Simulation summary

We ran r2SCAN meta-GGA on CeMnRuGe2 (No. 119) and found that its volume per atom is 18.2 A^3/atom.
We ran r2SCAN meta-GGA on Ba7Sn3N2 (No. 65) and found that its volume per atom is 34.0 A^3/atom.
In the lab, AlN (P63mc) shows a volume of 10.43 Å³/atom (diffraction). When AlN (No. 136) is calculated with r2SCAN+rVV10, the volume per atom is 10.8 A^3/atom.
Experimentally, PtB (P63/mmc) has a volume of 9.91 Å³/atom (diffraction). We ran PET-OMAD-S (machine-learned potential) on PtB (No. 164) and found that its volume per atom is 11.5 A^3/atom.
When Na2SnBrI3 (No. 107) (at 1.5 GPa) is calculated with DFT (PBEsol), the volume per atom is 38.4 A^3/atom.
When Sn3GeTe4 (P2/c) is calculated with DFT (PBEsol), the volume per atom is 29.5 A^3/atom.
When NiMoP2 (No. 194) is calculated with optB88-vdW, the volume per atom is 13.9 A^3/atom.
In the lab, InPS4 (I-4) shows a volume of 23.87 Å³/atom (diffraction). When InPS4 (No. 82) is calculated with DFT-LDA, the volume per atom is 22.6 A^3/atom.